Computed values

## Hf5MnCo4 [P4/mmm]
DFT-r2SCAN results
calculated band-gap energy (incl. SOC): 0.00 eV

## Cu6Zn3Sn3Se4S8 [Cm], Zn vacancy, site 2a at 0.51 0 0.51, in the growth that favours it most
r2SCAN with HSE06 band edges results
remark: further charges may be stable
defect formation energy E^f for a mid-gap Fermi level: 1.17 eV

## SrHfO3 (strontium hafnium oxide) [Cmcm], (001)-oriented surface, terminated by Sr2O2 over O, from the bulk band edges
DFT-r2SCAN results
conduction band minimum below the vacuum level: -0.2 eV

## Ba3IrC4 [C2/m]
DFT-r2SCAN results
Im ε_inter at ħω = 3 eV: 5.0
Im ε_inter at ħω = 5 eV: 4.3

## KAmSe2 [R-3m]
r2SCAN+rVV10 results
(ρλ)_max (worst transport axis): 219 ×10⁻¹⁶ Ω m²
charge-current spin polarization P_j: 100 %

## C14H8Cl2N2O4 [P-1]
r2SCAN+rVV10 results
m_h* (3° from b): 2.1 m_e
effective mass of holes in the a direction: 7.1 m_e

## Rb2BaP2O7 [R32]
r2SCAN shifted to the HSE06 gap results
refractive index at 589 nm (E ⊥ c): 1.56
RI at 589 nm (along c): 1.54

## SrMg2Sb2 [P-3m1], holes
r2SCAN+SOC results
remark: The undoped crystal's own electrons and holes change the coefficient by 10 μV/K or more up to 10¹⁸ per cm³ at 900 K, and the second set's often at heavier doping and lower temperature too. Those values hang on the gap, and on giving electrons and holes the same relaxation time. r2SCAN usually makes a gap too narrow. HSE06 gives these bands a gap of 1.27 eV
peak τ-scaled power factor σS²/τ at room temperature: 5.1 ×10¹⁰ W/(m K² s)
peak τ-scaled power factor σS²/τ at 600 K: 14 ×10¹⁰ W/(m K² s)
peak τ-scaled power factor σS²/τ at 900 K: 25 ×10¹⁰ W/(m K² s)

## TaNb4N5 [R-3m], under 6 GPa
DFT-PBEsol results
volume per atom: 10 Å3/atom

## NaZnP [P4/nmm]
HSE06+SOC results
undoped conductivity σ divided by scattering time τ at 900 K: 0.00022 ×10¹⁸ per Ω m s

## SrSc2F8 [C2/m], La on the Sr site (LaSr)
r2SCAN with HSE06 band edges results
remark: further charges may be stable
number of unpaired electrons in the +1 charge state: 0.00
number of unpaired electrons in the 0 charge state: 1

## Sr2VN3 [C2/c], holes
HSE06+SOC results
peak τ-scaled power factor σS²/τ at room temperature: 13 ×10¹⁰ W/(m K² s)
peak τ-scaled power factor σS²/τ at 600 K: 23 ×10¹⁰ W/(m K² s)
peak τ-scaled power factor σS²/τ at 900 K: 30 ×10¹⁰ W/(m K² s)

## NbWTiC3 [P3m1]
DFT-HSE06 results
volume per atom: 13 Å3/atom

## NbO(AsO4) [P4/n], Si on the As site (SiAs)
r2SCAN with HSE06 band edges results
acceptor ionization energy (-/0): 1.03 eV
E_c − ε(-/0): 3.80 eV

## BaBiAuTe3 [P2_1/m]
r2SCAN+rVV10 results
E_hull: 49 meV/atom
E_coh: 3.47 eV/atom
mass per unit volume: 7.57 g/cm³
SOC-corrected formation energy: -0.741 eV/atom

## filled skutterudite CeRu4P12, (110)-oriented surface, terminated by a half-occupied layer of P over P, from the bulk band edges
DFT-r2SCAN results
surface ionization energy: 5.3 eV

## Cs2NiP2 [Cmcm]
r2SCAN+rVV10 results
c-axis hole mass m_h,c: 0.80 m_e
effective mass of holes in the a direction: 17 m_e

## MnFeTe2 [P-4m2]
r2SCAN+rVV10 results
shear elastic modulus: 13.0 GPa
Young's modulus: 31.9 GPa
Poisson's ratio (μ): 0.23
mass per unit volume: 5.68 g/cm³
modulus of hydrostatic compression: 19.2 GPa
Ranganathan–Ostoja-Starzewski anisotropy index: 0.52

## Ga3N2As [R32]
HSE12s results
calculated lowest direct band-gap energy E_dir: 2.711 eV
harmonic average of the effective mass of holes over crystal directions: 1.554 m_e

## Cu2SnO3 [Imm2], (132)-oriented surface, terminated by Cu over SnO2
DFT-r2SCAN results
work function: 4.9 eV

## Co2HfSi2 [I4/mmm]
vdW-DF3-opt2 results
volume per atom: 13 Å3/atom

## BaCdCoF6 [P-31c]
r2SCAN+U results
electron band mass: 0.58 m_e

## Cs2TiBr4 [I4/mmm]
r2SCAN+U+rVV10 results
valence-band separation E_v1 − E_v2 within the VBM spin channel: 0.00 eV

## fcc Au(111) on antifluorite Ir2P(111)
r2SCAN+rVV10 results
work of interfacial separation: 2.68 J m-2
shortest film–substrate distance: 2.58 Å
V_CPD: 0.17 eV

## YPd2O4 [I4_1/a], (001)-oriented surface, terminated by a half-occupied layer of Pd over 2 O
DFT-r2SCAN results
surface energy per unit area: 2.0 J m-2

## Ba3Ta2O8 [R-3m]
DFT-HSE06 results
formation energy per atom: -3.1 eV/atom

## CdGeTe2 [P3m1]
r2SCAN+rVV10 results
formation energy per atom: -0.2 eV/atom

## Rb3K2AgBr6 [C2/m]
r2SCAN+rVV10 results
Br 4p orbital occupancy per atom: 5.7
centroid of the occupied Br 4p PDOS (E_VBM = 0): -1.37 eV

## CsLaSnSe3 [P2_1/m]
r2SCAN+rVV10 results
centroid of the occupied Sn 5s PDOS (E_VBM = 0): -6.03 eV
Sn 5p orbital occupancy per atom: 2.0
Se 4p orbital occupancy per atom: 4.7
centroid of the occupied Se 4p PDOS (E_VBM = 0): -1.97 eV

## orthorhombic calcium zirconium oxide, under 4 GPa
DFT-PBEsol results
volume per atom: 12 Å3/atom
experimental value: CaZrO3 (Pnma) at ambient pressure: volume 12.87 Å³/atom (diffraction)

## ScWRh6 [P4/mmm]
DFT-r2SCAN results
remark: metallic, and in good metals electrons carry most of the heat
bulk/shear modulus ratio: 1.71
longitudinal sound velocity: 6.05 km/s
transverse wave speed c_T: 3.47 km/s
Debye sound velocity v_D: 3.85 km/s
Debye temperature T_D: 472 K
theoretical minimum κ_L: 1.2 W/(m K)

## Ta4Cr [R-3m]
DFT (LDA) results
density of electronic states g(E) within roughly 0.2 eV on either side of the Fermi level: 1.151 states/eV per atom